Computed values

According to ADP (force field), hcp copper has a volume of 11.8 Å³/atom. Experiment gives Cu (Fm-3m) a volume of 11.79 Å³/atom (293 K, diffraction).
At the r²SCAN level, Ba4AgPbP (I212121) shows a volume of 39.0 Å³/atom.
At the r²SCAN level, Ca5Cu2S4 (R-3m, no. 166) shows a volume of 22.3 Å³/atom.
At the revPBE level, Rb4BrF3 (Pm-3m, no. 221) shows a volume of 30.7 Å³/atom.
At the PET-OMat-S (machine-learned potential) level, CuAl3 (Cmmm, no. 65) shows a volume of 15.0 Å³/atom.
At the PET-OMAD-S (machine-learned potential) level, ordered Cs0.25Rb0.75H (Pm-3m, no. 221) shows a volume of 27.5 Å³/atom.
According to r²SCAN+D4, BiSbCl2 (C2/m, no. 12) has a volume of 31.3 Å³/atom.
At the r²SCAN level, Na2Sr2Ti4VSi2O16(PO4) (Pc, no. 7) shows a volume of 13.8 Å³/atom.
According to r²SCAN+rVV10, K2CuBi (Cmcm, no. 63) has a volume of 33.1 Å³/atom.
At the r²SCAN level, MnMoN2 (R3m, no. 160) shows a volume of 10.0 Å³/atom.
At the r²SCAN+U level, Ba4Fe4O9 (Fmmm, no. 69) shows a volume of 15.4 Å³/atom.
At the r²SCAN level, MnFeCo2 (Fm-3m, no. 225) shows a volume of 11.5 Å³/atom.